First-principles data

Ca4AgIn12 (space group Im-3m, #229)
functional: DFT-r2SCAN
shear modulus: 20.1 GPa
Young's modulus: 52.5 GPa
Poisson ratio: 0.31
density: 6.25 g/cm³
hydrostatic bulk modulus: 45.3 GPa
universal anisotropy index: 0.10

ordered WTe1.5Se0.5 (space group Pm, #6), temp. 300 K
functional: r²SCAN+rVV10
median speed (heat carriers along the worst direction): 0.90 km/s
median lifetime (heat carriers along the worst direction): 110 ps

DyMnSi (space group Pnma, #62)
functional: DFT-r2SCAN
mean Bader basin volume (Dy): 17.0 Å³
mean Bader basin volume (Mn): 15.7 Å³
mean Bader basin volume (Si): 24.1 Å³

BaSb2Xe5F22 (space group Fmmm, #69), conduction-band electrons
functional: HSE06 + spin-orbit coupling
highest power factor over relaxation time (300 K): 3.9 ×10¹⁰ W/(m K² s)
highest power factor over relaxation time (600 K): 6.6 ×10¹⁰ W/(m K² s)
highest power factor over relaxation time (900 K): 6.8 ×10¹⁰ W/(m K² s)

ZrTa2PdZn2 (space group I4mm, #107)
functional: PET-MAD-S 1.6 (machine-learned potential)
highest zone-centre vibration of the computed cell: 227.4 cm⁻¹

Sc4Pd2AgIn (space group R-3m, #166)
functional: DFT-r2SCAN
bulk modulus: 99 GPa

Sr3Ga2As4 (space group C2/m)
functional: r²SCAN+rVV10
remark: elastically unstable
elastic constant (C46): 10.5 GPa

MnGe2 (space group I4/mcm, #140), Sb-on-Ge substitution, 1 in every 16 substituted
functional: DFT-PBEsol
density of states within about 0.4 eV of the Fermi level: 0.640 states/eV per atom
spin polarisation near the Fermi level: 4.89 %
net spin moment of the cell: 11.01 μB
largest spin moment on one atom: 1.558 μB

MnSbS3 (space group Pnma, #62), 121Sb Mössbauer resonance
functional: r²SCAN+rVV10
isomer shift against InSb (Sb): -5.85 mm/s
quadrupole coupling (Sb): 9.02 mm/s
field gradient Vzz (Sb): -20.6 ×10²¹ V/m²
field gradient's asymmetry (Sb): 0.22

Mn2AuC (space group P63/mmc), neutral N interstitial, 32-atom cell
functional: DFT-r2SCAN
largest shift of a host atom: 0.340 Å

LaNbO4 (space group P2/c, #13), temp. 600 K
functional: DFT-r2SCAN
lattice thermal conductivity within one 100 nm grain (a): 2.5 W/(m K)
lattice thermal conductivity within one 100 nm grain (b): 2.0 W/(m K)
lattice thermal conductivity within one 100 nm grain (c): 2.6 W/(m K)

antifluorite Na2Se (space group Fm-3m, #225)
functional: DFT-PBEsol
volume: 25.8 Å³ per atom
experiment: volume 26.31 Å³/atom (diffraction)

Rb6Pd2O5 (space group Cm, #8)
functional: DFT-HSE06
calculated band gap: 1.65 eV

Co4Si5 (space group P21/m, #11)
functional: DFT-r2SCAN
absorption of a small sphere in water (400 to 700 nm): 10 μm²/μm³
absorption of a small sphere in water (700 to 1350 nm): 4.0 μm²/μm³

Li2ReBr6 (space group P-31m)
functional: DFT-r2SCAN
remark: not the ground state
calculated band gap: 1.58 eV

LaZnAl2 (space group Pnma, #62)
functional: DFT-r2SCAN
states at the Fermi level per eV per atom of its element (La 5d): 0.86
states at the Fermi level per eV per atom of its element (La 4f): 0.086
states at the Fermi level per eV per atom of its element (Zn 3d): 0.017
states at the Fermi level per eV per atom of its element (Al 3p): 0.39